Simulation summary

VW (space group Pm-3m)
functional: PBEsol
average linear thermal expansion coefficient at 300 K: 5.775 ppm/°C
thermodynamic Grüneisen parameter γ_th at 300 K: 1.681
constant-pressure heat capacity at 300 K: 47.10 J/(mol K)
entropy at 298.15 K: 57.36 J/(mol K)

ZnY (space group R-3m)
functional: PBEsol
average linear thermal expansion coefficient at 300 K: 12.40 ppm/°C
thermodynamic Grüneisen parameter γ_th at 300 K: 1.298
constant-pressure heat capacity at 300 K: 50.66 J/(mol K)
entropy at 298.15 K: 84.28 J/(mol K)

AlRu (space group R-3m)
functional: PET-OMAD-S (machine-learned potential)
average linear thermal expansion coefficient at 300 K: 8.242 ppm/°C
thermodynamic Grüneisen parameter γ_th at 300 K: 1.806
constant-pressure heat capacity at 300 K: 44.98 J/(mol K)
entropy at 298.15 K: 51.48 J/(mol K)

bcc Ta
functional: PBE
average linear thermal expansion coefficient at 300 K: 6.914 ppm/°C
thermodynamic Grüneisen parameter γ_th at 300 K: 1.777
constant-pressure heat capacity at 300 K: 25.51 J/(mol K)
entropy at 298.15 K: 41.91 J/(mol K)
lab value: linear thermal expansion coefficient = 6.5 10⁻⁶/K (300 K, experiment column), Grüneisen parameter = 1.75 (from cV/beta extrapolated to 0 K), heat capacity = 25.7 J/(mol K) (bcc, 298 K), standard entropy = 41.5 J/(mol K) (298 K)

rock-salt HfC, at 8 GPa
functional: PBEsol
average linear thermal expansion coefficient at 300 K: 4.491 ppm/°C
thermodynamic Grüneisen parameter γ_th at 300 K: 1.497
constant-pressure heat capacity at 300 K: 37.10 J/(mol K)
entropy at 298.15 K: 37.46 J/(mol K)
lab value: HfC (B1, Fm-3m) at ambient pressure: heat capacity = 37.4 J/(mol K); HfC (Fm-3m) at ambient pressure: linear thermal expansion coefficient = 6.3 10⁻⁶/K (ceramic, mean up to the given temperature); HfC (cubic, Fm-3m) at ambient pressure: standard entropy = 39.5 J/(mol K) (298 K)

AlSb
functional: PET-OMAD-S (machine-learned potential)
average linear thermal expansion coefficient at 300 K: 2.602 ppm/°C
thermodynamic Grüneisen parameter γ_th at 300 K: 0.300
constant-pressure heat capacity at 300 K: 45.50 J/(mol K)
entropy at 298.15 K: 65.12 J/(mol K)
lab value: linear thermal expansion coefficient = 3.7 10⁻⁶/K (zincblende, 300 K), Grüneisen parameter = 0.6 (high-temperature value, thermal expansion), heat capacity = 46.4 J/(mol K) (zincblende, 298.15 K), standard entropy = 15.36 cal/(mol K) (298 K)

Nb2ZrB6 (space group R-3m)
functional: PBEsol
average linear thermal expansion coefficient at 300 K: 5.232 ppm/°C
thermodynamic Grüneisen parameter γ_th at 300 K: 1.554
constant-pressure heat capacity at 300 K: 146.61 J/(mol K)
entropy at 298.15 K: 111.15 J/(mol K)

LiF
functional: PBEsol
average linear thermal expansion coefficient at 300 K: 31.12 ppm/°C
thermodynamic Grüneisen parameter γ_th at 300 K: 1.670
constant-pressure heat capacity at 300 K: 42.14 J/(mol K)
entropy at 298.15 K: 34.86 J/(mol K)
lab value: linear thermal expansion coefficient = 37 10⁻⁶/K (273 to 373 K), Grüneisen parameter = 1.63 (298 K), heat capacity = 39.9 J/(mol K) (271.7 K), standard entropy = 36 J/(mol K) (cubic)

BN (space group F-43m), at 5 GPa
functional: PET-OMAD-S (machine-learned potential)
average linear thermal expansion coefficient at 300 K: 1.667 ppm/°C
thermodynamic Grüneisen parameter γ_th at 300 K: 0.802
constant-pressure heat capacity at 300 K: 16.692 J/(mol K)
entropy at 298.15 K: 7.102 J/(mol K)
lab value: BN (F-43m) at ambient pressure: linear thermal expansion coefficient = 1.15 10⁻⁶/K (300 K, handbook value); BN (cubic (β), F-43m) at ambient pressure: heat capacity = 16.6 J/(mol K); BN (hexagonal, P63/mmc) at ambient pressure: standard entropy = 14.8 J/(mol K) (298 K)

TiMgB4 (space group Pmmm)
functional: PET-OMAD-S (machine-learned potential)
average linear thermal expansion coefficient at 300 K: 6.144 ppm/°C
thermodynamic Grüneisen parameter γ_th at 300 K: 1.098
constant-pressure heat capacity at 300 K: 93.18 J/(mol K)
entropy at 298.15 K: 62.64 J/(mol K)

B1 KH
functional: PBE
remark: doubtful
average linear thermal expansion coefficient at 300 K: 40.09 ppm/°C
thermodynamic Grüneisen parameter γ_th at 300 K: 1.214
constant-pressure heat capacity at 300 K: 40.00 J/(mol K)
entropy at 298.15 K: 51.60 J/(mol K)
lab value: linear thermal expansion coefficient = 31.9 10⁻⁶/K (295 to 543 K, in situ synchrotron powder XRD), heat capacity = 38 J/(mol K) (298 K)

AlB2 (space group P6/mmm)
functional: PET-OMAD-S (machine-learned potential)
average linear thermal expansion coefficient at 300 K: 11.82 ppm/°C
thermodynamic Grüneisen parameter γ_th at 300 K: 2.032
constant-pressure heat capacity at 300 K: 48.90 J/(mol K)
entropy at 298.15 K: 36.36 J/(mol K)
lab value: heat capacity = 43.64 J/(mol K) (AlB2 type), standard entropy = 34.73 J/(mol K) (298.15 K)

Mo
functional: PET-OMAD-S (machine-learned potential)
average linear thermal expansion coefficient at 300 K: 5.473 ppm/°C
thermodynamic Grüneisen parameter γ_th at 300 K: 1.686
constant-pressure heat capacity at 300 K: 23.44 J/(mol K)
entropy at 298.15 K: 29.01 J/(mol K)
lab value: linear thermal expansion coefficient = 5.3 10⁻⁶/K (bcc, 293 to 1273 K), Grüneisen parameter = 1.647 (derived from tabulated expansion, bulk modulus, density and specific heat), heat capacity = 24.1 J/(mol K), standard entropy = 28.7 J/(mol K) (298.15 K, evaluated compilation)

RbO3Cl (space group R3m)
functional: PBEsol
remark: doubtful
average linear thermal expansion coefficient at 300 K: 62.47 ppm/°C
thermodynamic Grüneisen parameter γ_th at 300 K: 1.325
constant-pressure heat capacity at 300 K: 101.95 J/(mol K)
entropy at 298.15 K: 152.50 J/(mol K)
lab value: heat capacity = 103.2 J/(mol K) (298.15 K, calorimetry), standard entropy = 152 J/(mol K) (298 K)

rock-salt SrTe (space group Fm-3m)
functional: LDA
average linear thermal expansion coefficient at 300 K: 14.24 ppm/°C
thermodynamic Grüneisen parameter γ_th at 300 K: 1.443
constant-pressure heat capacity at 300 K: 49.76 J/(mol K)
entropy at 298.15 K: 89.68 J/(mol K)

ordered NaInSe0.5S1.5 (space group Cm)
functional: PET-OMAD-S (machine-learned potential)
average linear thermal expansion coefficient at 300 K: 21.21 ppm/°C
thermodynamic Grüneisen parameter γ_th at 300 K: 1.585
constant-pressure heat capacity at 300 K: 97.32 J/(mol K)
entropy at 298.15 K: 139.12 J/(mol K)

Ti3MgB8 (space group P6/mmm)
functional: PBEsol
average linear thermal expansion coefficient at 300 K: 5.309 ppm/°C
thermodynamic Grüneisen parameter γ_th at 300 K: 1.284
constant-pressure heat capacity at 300 K: 178.8 J/(mol K)
entropy at 298.15 K: 114.61 J/(mol K)

Co2HfSi2 (space group I4/mmm)
functional: PBEsol
average linear thermal expansion coefficient at 300 K: 7.559 ppm/°C
thermodynamic Grüneisen parameter γ_th at 300 K: 1.700
constant-pressure heat capacity at 300 K: 108.80 J/(mol K)
entropy at 298.15 K: 120.15 J/(mol K)

3C-SiC (space group F-43m), at 8 GPa
functional: PBE
average linear thermal expansion coefficient at 300 K: 2.010 ppm/°C
thermodynamic Grüneisen parameter γ_th at 300 K: 0.673
constant-pressure heat capacity at 300 K: 26.64 J/(mol K)
entropy at 298.15 K: 16.594 J/(mol K)
lab value: SiC (phase not stated) at ambient pressure: Grüneisen parameter = 0.76 (300 K); SiC (β, F-43m) at ambient pressure: linear thermal expansion coefficient = 4.3 10⁻⁶/K (ceramic), heat capacity = 26.8 J/(mol K) (298.15 K); SiC (β, cubic, F-43m) at ambient pressure: standard entropy = 16.61 J/(mol K) (298 K)

NaCl-type BiY
functional: PET-OMAD-S (machine-learned potential)
average linear thermal expansion coefficient at 300 K: 13.25 ppm/°C
thermodynamic Grüneisen parameter γ_th at 300 K: 1.716
constant-pressure heat capacity at 300 K: 49.72 J/(mol K)
entropy at 298.15 K: 89.20 J/(mol K)

ordered GaSb0.75As0.25 (space group P-43m)
functional: PBEsol
average linear thermal expansion coefficient at 300 K: 6.268 ppm/°C
thermodynamic Grüneisen parameter γ_th at 300 K: 0.711
constant-pressure heat capacity at 300 K: 47.62 J/(mol K)
entropy at 298.15 K: 75.46 J/(mol K)

B1 NbC, at 7.5 GPa
functional: PET-OMAD-S (machine-learned potential)
average linear thermal expansion coefficient at 300 K: 8.450 ppm/°C
thermodynamic Grüneisen parameter γ_th at 300 K: 2.703
constant-pressure heat capacity at 300 K: 37.78 J/(mol K)
entropy at 298.15 K: 38.88 J/(mol K)
lab value: NbC (Fm-3m) at ambient pressure: heat capacity = 36.23 J/(mol K) (single crystal, 298 K), standard entropy = 34.98 J/(mol K) (single crystal, 298 K); NbC (face-centred cubic, Fm-3m) at ambient pressure: linear thermal expansion coefficient = 6.65 10⁻⁶/K

rock-salt KI
functional: PBE
average linear thermal expansion coefficient at 300 K: 45.67 ppm/°C
thermodynamic Grüneisen parameter γ_th at 300 K: 1.648
constant-pressure heat capacity at 300 K: 52.72 J/(mol K)
entropy at 298.15 K: 109.98 J/(mol K)
lab value: linear thermal expansion coefficient = 43 10⁻⁶/K (rock-salt), Grüneisen parameter = 1.47 (283 K), heat capacity = 52.9 J/(mol K) (298 K), standard entropy = 106.32 J/(mol K) (298.15 K)

CsK3H4 (space group Pm-3m)
functional: LDA
remark: doubtful
average linear thermal expansion coefficient at 300 K: 30.16 ppm/°C
thermodynamic Grüneisen parameter γ_th at 300 K: 1.026
constant-pressure heat capacity at 300 K: 158.48 J/(mol K)
entropy at 298.15 K: 229.28 J/(mol K)

B2 YRh (space group Pm-3m)
functional: PBEsol
average linear thermal expansion coefficient at 300 K: 9.479 ppm/°C
thermodynamic Grüneisen parameter γ_th at 300 K: 1.652
constant-pressure heat capacity at 300 K: 49.52 J/(mol K)
entropy at 298.15 K: 78.04 J/(mol K)

zinc-blende ZnSe (space group F-43m)
functional: PBEsol
average linear thermal expansion coefficient at 300 K: 7.069 ppm/°C
thermodynamic Grüneisen parameter γ_th at 300 K: 0.793
constant-pressure heat capacity at 300 K: 47.52 J/(mol K)
entropy at 298.15 K: 72.50 J/(mol K)
lab value: linear thermal expansion coefficient = 7.1 10⁻⁶/K (sphalerite), Grüneisen parameter = 0 (zincblende, low-temperature limit, from thermal expansion), heat capacity = 49 J/(mol K) (polycrystal, CVD), standard entropy = 16.8 cal/(mol K) (298 K)

MgTe (space group F-43m)
functional: LDA
average linear thermal expansion coefficient at 300 K: 3.601 ppm/°C
thermodynamic Grüneisen parameter γ_th at 300 K: 0.352
constant-pressure heat capacity at 300 K: 46.86 J/(mol K)
entropy at 298.15 K: 76.68 J/(mol K)
lab value: MgTe (hexagonal, P63mc): standard entropy = 74.5 J/(mol K) (298 K)

rock-salt LiCl (space group Fm-3m)
functional: PET-OMAD-S (machine-learned potential)
average linear thermal expansion coefficient at 300 K: 46.58 ppm/°C
thermodynamic Grüneisen parameter γ_th at 300 K: 2.072
constant-pressure heat capacity at 300 K: 49.94 J/(mol K)
entropy at 298.15 K: 58.06 J/(mol K)
lab value: linear thermal expansion coefficient = 44.7 10⁻⁶/K (NaCl structure, 288 K, X-ray), Grüneisen parameter = 1.81 (NaCl structure, from thermal data), heat capacity = 47.99 J/(mol K) (298 K), standard entropy = 59.29 J/(mol K) (NaCl type, 298 K)

Ca2AsI (space group R-3m)
functional: PET-OMAD-S (machine-learned potential)
average linear thermal expansion coefficient at 300 K: 24.10 ppm/°C
thermodynamic Grüneisen parameter γ_th at 300 K: 1.604
constant-pressure heat capacity at 300 K: 99.40 J/(mol K)
entropy at 298.15 K: 161.72 J/(mol K)

CsCl-type LiHg (space group Pm-3m)
functional: PET-OMAD-S (machine-learned potential)
average linear thermal expansion coefficient at 300 K: 38.96 ppm/°C
thermodynamic Grüneisen parameter γ_th at 300 K: 2.007
constant-pressure heat capacity at 300 K: 48.86 J/(mol K)
entropy at 298.15 K: 78.78 J/(mol K)

rock-salt LaP
functional: PET-OMAD-S (machine-learned potential)
average linear thermal expansion coefficient at 300 K: 16.72 ppm/°C
thermodynamic Grüneisen parameter γ_th at 300 K: 2.297
constant-pressure heat capacity at 300 K: 49.56 J/(mol K)
entropy at 298.15 K: 77.00 J/(mol K)
lab value: heat capacity = 44.36 J/(mol K) (single crystal, 300 K, relaxation calorimetry)

Ga4AsN3 (space group P-43m)
functional: PBEsol
average linear thermal expansion coefficient at 300 K: 5.890 ppm/°C
thermodynamic Grüneisen parameter γ_th at 300 K: 0.997
constant-pressure heat capacity at 300 K: 162.24 J/(mol K)
entropy at 298.15 K: 173.84 J/(mol K)